Crystal & Symmetry & System & experiment & Functional & Remark & Result \\
\hline
Ca5V3O12F (calcium vanadate fluoride) & P-1 & - & - & hybrid DFT (HSE06) & - & theoretical least direct gap 5.54 eV; theoretical band gap with spin-orbit coupling 5.54 eV \\
ordered Na0.5Li0.5BC & P-6m2 & under uniaxial strain of +3% in the [0001] direction & - & HSE06@PBE & - & theoretical band gap 1.56 eV \\
diamond cubic Si & Fd-3m & In on Si's site next to interstitial H & - & hybrid DFT (HSE06) & shallow levels aren't counted & only stable charge 0 e \\
PtCu & Pm-3m & - & - & N12 & doubtful: the average over energy may be far from the value at the Fermi level itself, and can even change the other way & density of states within about 0.4 eV of the Fermi level 1.164 states/eV per atom \\
Yb2GaPO6 & I4/m & - & - & DFT (r2SCAN) & - & nearest neighbours (P–O) 1.74 Å; nearest neighbours (Ga–O) 1.99 Å; nearest neighbours (Yb–O) 2.42 Å \\
Bi2Pt2O7 (bismuth platinate) & Fd-3m & - & - & DFT (r2SCAN) & - & distance to the next valence band 0.00 eV \\
NaBiSe2 & R-3m & - & - & r2SCAN+rVV10, harmonic & - & lowest optical phonon at Γ (negative if imaginary) by r2SCAN 70 cm⁻¹; highest phonon at Γ without the LO shift by r2SCAN 173 cm⁻¹; lowest phonon among the waves that double the cell (negative if imaginary) by r2SCAN 32 cm⁻¹; most imaginary phonon (negative, or 0 if there is none) by r2SCAN 0 cm⁻¹; top of the phonon spectrum by r2SCAN 206 cm⁻¹; mean phonon frequency by r2SCAN 113 cm⁻¹ \\
CaMoO4 (calcium molybdenum oxide) & C2/m & Na replacing Ca (NaCa) (site 1 of 2), 1-in-4 replacement & undoped CaMoO4 (I41/a): band gap 3.87 eV (powder, optical band gap) & hybrid DFT (HSE06) & - & theoretical widest gap near the Fermi level 3.310 eV; theoretical gap between filled and empty levels 1.836 eV; net spin moment of the cell 1 μB; largest spin moment on one atom 0.404 μB \\
Zn2OS & I-42d & Zn vacancy & - & r2SCAN with HSE06 band edges & further charges may be stable & transition level above valence band (+4/+2) 0.42 eV; transition level below conduction band (+4/+2) 2.14 eV; transition level above valence band (+2/0) 0.72 eV; transition level below conduction band (+2/0) 1.83 eV; transition level above valence band (0/-2) 1.44 eV; transition level below conduction band (0/-2) 1.11 eV \\
Ba4AgTa3O12 & Im-3m & - & - & DFT (r2SCAN) & - & field gradient Vzz (Ag) 0.00 ×10²¹ V/m²; field gradient Vzz (Ba) -0.49 ×10²¹ V/m²; field gradient's asymmetry (Ba) 0.00; quadrupole coupling size (Ba) 2.77 MHz; highest NQR line (Ba) 1.39 MHz; field gradient Vzz (Ta) -81.1 ×10²¹ V/m² \\
ordered Ta2.75Nb0.25Cr & Pm-3m & +2% axial strain along [111] at fixed cross-section & - & PET-OMat-S (machine-learned potential) & - & energy relative to the unstrained cell 4.488 meV/atom; uniaxial stress, positive in tension 4.226 GPa \\
MgZn2O3 & Cc & - & - & DFT (r2SCAN) & - & elastic constant (C11) 219 GPa; elastic constant (C12) 110 GPa; elastic constant (C13) 92.6 GPa; elastic constant (C22) 220 GPa; elastic constant (C23) 92.5 GPa; elastic constant (C33) 239 GPa \\
GdFe2AsN & Cmcm & - & - & DFT (r2SCAN) & - & quadrupole coupling size (N) 0.374 MHz; highest NQR line (N) 0.317 MHz \\
Pb2VO(PO4)2 & P21/c & - & - & r2SCAN+U & - & energy of formation -2.30 eV per atom \\
KCa2PdSbO6 & C2/c & - & - & hybrid DFT (HSE06) & - & theoretical band gap 3.70 eV \\
Ti3CPN & P-3m1 & - & - & DFT (r2SCAN) & - & bulk modulus 221 GPa \\